| crystal | symmetry | case | method | result | expt. |
|---|---|---|---|---|---|
| Zr6NiAl2 | P-62m | - | PBEsol, harmonic | edge ratio ν_high/ν_low of the lowest-frequency vibrational band gap calculated with PBEsol (1 if no gap opens) 1.06; ZPE (PBEsol) 30.9 meV per atom; S_vib (298 K, PBEsol) 304.2 J/(mol K); harmonic Cv(298 K) from PBEsol 211.5 J/(mol K) | - |
| MgZnTh2N4 | Pmc21 | - | PET-MAD, harmonic (on a structure that the potential relaxed and DFT didn't) | ω_upper/ω_lower of the lowest phonon gap (MLIP, 1 if none) 1; ZPE (MLIP) 52.9 meV per atom; harmonic lattice entropy at 298 K from ML force field phonons 191.2 J/(mol K); MLIP harmonic CV(298 K) 166.4 J/(mol K) | - |
| Heusler LiIrGa2 | - | at a pressure of 12 GPa | PET-OMAD-S (machine-learned potential) | lowest zone-center optical phonon frequency (negative if imaginary) 182.2 cm^-1; direction-averaged CLTE at 300 K 9.613 10⁻⁶/K; Grüneisen constant γ at 300 K 1.814; heat capacity Cp at 300 K 90.44 J/(mol K); S(298.15 K) 118.12 J/(mol K) | - |
| lonsdaleite (C) | P63/mmc | - | PET-OMAD-S (machine-learned potential) | lowest zone-center optical phonon frequency (negative if imaginary) 497.4 cm^-1; direction-averaged CLTE at 300 K 1.053 10⁻⁶/K; CTE perpendicular to c at 300 K 0.966 10⁻⁶/K; αc at 300 K 1.227 10⁻⁶/K; Grüneisen constant γ at 300 K 0.694; heat capacity Cp at 300 K 6.636 J/(mol K) | C (diamond, Fd-3m): linear thermal expansion coefficient 1 10⁻⁶/K (below 500 C), Grüneisen parameter 1.1 (298 K, from expansion); C (graphite, P63/mmc): linear thermal expansion coefficient 1 10⁻⁶/K (single crystal, in the basal plane, average coefficient), linear thermal expansion coefficient 27 10⁻⁶/K (along c, 293 K); C (phase not stated): heat capacity 8.52 J/(mol K) (298 K) |
| MoZn9 | P-3m1 | - | PBEsol, quasi-harmonic to first order, at constant pressure, with the electrons' part, if any | isobaric heat capacity Cp at 300 K (PBEsol) 250 J/(mol K) | - |
| MoWC2 | P-3m1 | - | DFT (PBEsol) | lowest zone-center optical phonon frequency (negative if imaginary) 193.9 cm^-1; direction-averaged CLTE at 300 K 4.798 10⁻⁶/K; CTE perpendicular to c at 300 K 5.865 10⁻⁶/K; αc at 300 K 2.666 10⁻⁶/K; Grüneisen constant γ at 300 K 1.825; heat capacity Cp at 300 K 74.92 J/(mol K) | - |
| Li2AuSn | F-43m | - | DFT (PBEsol) | lowest zone-center optical phonon frequency (negative if imaginary) 116.4 cm^-1; direction-averaged CLTE at 300 K 20.27 10⁻⁶/K; Grüneisen constant γ at 300 K 1.760; heat capacity Cp at 300 K 94.44 J/(mol K); S(298.15 K) 135.68 J/(mol K) | - |
| Pd2InAl | Fm-3m | - | PBEsol, harmonic | edge ratio ν_high/ν_low of the lowest-frequency vibrational band gap calculated with PBEsol (1 if no gap opens) 1.13; ZPE (PBEsol) 25.4 meV per atom; S_vib (298 K, PBEsol) 159.2 J/(mol K) | - |
| Ti5GaSb2 | I4/mcm | - | PBEsol+DMFT at 600 K with a fixed double counting | magnetic-ion PDOS normalized to the total DOS at the poorer DMFT gap edge (0 when the gap is absent or determined by a wide band) 0.0 %; electronic heat capacity coefficient by DMFT 16.0 mJ/(mol K²) | - |
| antifluorite Rb2S | Fm-3m | - | DFT (PBEsol) | lowest zone-center optical phonon frequency (negative if imaginary) 82.32 cm^-1; direction-averaged CLTE at 300 K 28.01 10⁻⁶/K; Grüneisen constant γ at 300 K 1.386; heat capacity Cp at 300 K 75.78 J/(mol K); S(298.15 K) 141.39 J/(mol K) | standard entropy 134 J/(mol K) (cubic, 298 K) |
| LiLuMg2Si2 | P-3m1 | - | a learned potential, quasi-harmonic to first order, at constant pressure, on a structure that the potential relaxed and DFT didn't | constant-pressure heat capacity at 300 K from a machine-learning potential 137.4 J/(mol K) | - |
| Li4BrCl3 | Pm-3m | - | PET-OMAD-S (machine-learned potential) | direction-averaged CLTE at 300 K 38.71 10⁻⁶/K; Grüneisen constant γ at 300 K 1.748; heat capacity Cp at 300 K 197.04 J/(mol K); S(298.15 K) 256.24 J/(mol K) | - |
| CaAl | Pm-3m | - | a learned potential, harmonic, at constant volume, on a structure that the potential relaxed and DFT didn't | MLIP harmonic CV(298 K) 47.0 J/(mol K) | - |
| CaGeN2 | Pna21 | - | a learned potential, quasi-harmonic to first order, at constant pressure, on a structure that the potential relaxed and DFT didn't | constant-pressure heat capacity at 300 K from a machine-learning potential 73.6 J/(mol K) | - |
| KNa3O2 | Pn-3m | - | PBEsol, harmonic | edge ratio ν_high/ν_low of the lowest-frequency vibrational band gap calculated with PBEsol (1 if no gap opens) 1.18; ZPE (PBEsol) 36.5 meV per atom; S_vib (298 K, PBEsol) 182.4 J/(mol K); harmonic Cv(298 K) from PBEsol 137.4 J/(mol K) | - |
| K4Mg4Sb3P | I4mm | - | DFT (PBEsol) | direction-averaged CLTE at 300 K 22.07 10⁻⁶/K; Grüneisen constant γ at 300 K 1.197; heat capacity Cp at 300 K 291.7 J/(mol K); S(298.15 K) 451.4 J/(mol K) | - |
| MgNiTi2O6 | R3 | - | PBEsol, harmonic, at constant volume | harmonic Cv(298 K) from PBEsol 187 J/(mol K) | - |
| Zr3TaC4 | Pm-3m | - | PET-OMAD-S (machine-learned potential) | direction-averaged CLTE at 300 K 6.522 10⁻⁶/K; Grüneisen constant γ at 300 K 1.810; heat capacity Cp at 300 K 150.88 J/(mol K); S(298.15 K) 140.08 J/(mol K) | - |
| In3P2Sb | I-4m2 | - | DFT (PBEsol) | lowest zone-center optical phonon frequency (negative if imaginary) 38.97 cm^-1; direction-averaged CLTE at 300 K 4.766 10⁻⁶/K; Grüneisen constant γ at 300 K 0.593; heat capacity Cp at 300 K 139.86 J/(mol K); S(298.15 K) 219.60 J/(mol K) | - |
| GaP | - | - | PET-OMAD-S (machine-learned potential) | direction-averaged CLTE at 300 K 4.852 10⁻⁶/K; Grüneisen constant γ at 300 K 0.631; heat capacity Cp at 300 K 44.02 J/(mol K); S(298.15 K) 54.18 J/(mol K) | linear thermal expansion coefficient 4.7 10⁻⁶/K (sphalerite), Grüneisen parameter 0.76 (high-temperature value, thermal expansion), heat capacity 43.8 J/(mol K) (298 K), standard entropy 12.4 cal/(mol K) (298 K) |
| B1 NaBr | - | - | PET-OMAD-S (machine-learned potential) | direction-averaged CLTE at 300 K 40.68 10⁻⁶/K; Grüneisen constant γ at 300 K 1.658; heat capacity Cp at 300 K 51.56 J/(mol K); S(298.15 K) 86.88 J/(mol K) | linear thermal expansion coefficient 43 10⁻⁶/K (NaCl type), Grüneisen parameter 1.56, heat capacity 51.89 J/(mol K) (B1, 298 K), standard entropy 86.8 J/(mol K) (298.15 K, evaluated compilation) |
| Cs2CuScCl6 | Fm-3m | - | PBEsol, harmonic | edge ratio ν_high/ν_low of the lowest-frequency vibrational band gap calculated with PBEsol (1 if no gap opens) 1.1; ZPE (PBEsol) 23.0 meV per atom; S_vib (298 K, PBEsol) 432 J/(mol K); harmonic Cv(298 K) from PBEsol 240 J/(mol K); octahedral tilt mode frequency (PBEsol, negative if imaginary) 71 cm^-1 | - |
| LaTbO3 | P3m1 | - | a learned potential, quasi-harmonic to first order, at constant pressure, on a structure that the potential relaxed and DFT didn't | constant-pressure heat capacity at 300 K from a machine-learning potential 107.5 J/(mol K) | - |
| Sr2TeS | P4/mmm | - | DFT (PBEsol) | direction-averaged CLTE at 300 K 19.29 10⁻⁶/K; Grüneisen constant γ at 300 K 1.913; heat capacity Cp at 300 K 100.08 J/(mol K); S(298.15 K) 168.76 J/(mol K) | - |
| Ca3B2AsH9 | P21 | - | a learned potential, harmonic, at constant volume, on a structure that the potential relaxed and DFT didn't | MLIP harmonic CV(298 K) 192 J/(mol K) | - |
| CaRh2P2 | I4/mmm | - | PBEsol with the coupling to phonons | γ 10.89 mJ/(mol K²) | Sommerfeld coefficient 10.7 mJ/(mol K²) (by heat capacity, on single crystals) |
| LaTeBr | P4/nmm | - | a learned potential, quasi-harmonic to first order, at constant pressure, on a structure that the potential relaxed and DFT didn't | constant-pressure heat capacity at 300 K from a machine-learning potential 74.7 J/(mol K) | - |
| HInO2 | Pmn21 | - | PET-OMAD-S (machine-learned potential) | lowest zone-center optical phonon frequency (negative if imaginary) 101.2 cm^-1; direction-averaged CLTE at 300 K 7.433 10⁻⁶/K; Grüneisen constant γ at 300 K 1.129; heat capacity Cp at 300 K 62.16 J/(mol K); S(298.15 K) 61.52 J/(mol K) | - |
| rock-salt RbF | - | - | DFT (PBEsol) | direction-averaged CLTE at 300 K 33.85 10⁻⁶/K; Grüneisen constant γ at 300 K 1.656; heat capacity Cp at 300 K 50.52 J/(mol K); S(298.15 K) 80.46 J/(mol K) | linear thermal expansion coefficient 34 10⁻⁶/K (NaCl structure, 298 K, dilatometer), Grüneisen parameter 1.411 (rock salt, single crystal, 295 K, ultrasonic pulse), heat capacity 50.51 J/(mol K) (298.15 K), standard entropy 77.7 J/(mol K) (298 K) |
| Ba3Hf2O7 | I4/mmm | - | r2SCAN, harmonic | upper-to-lower edge frequency ratio of the lowest phonon band gap (r2SCAN, 1 if no gap) 1.04; r2SCAN ZPE 49.1 meV per atom; r²SCAN-calculated S_vib at 298 K 324 J/(mol K) | - |
| LuPd2Ge2 | I4/mmm | element: Ge | PBEsol, harmonic, at constant volume | harmonic Cv(298 K) from PBEsol 119.0 J/(mol K) | - |
| ScHfAl3C4 | P63mc | - | r2SCAN, quasi-harmonic to first order, at constant pressure, with the electrons' part, if any | Cp(300 K) from r2SCAN 162.0 J/(mol K) | - |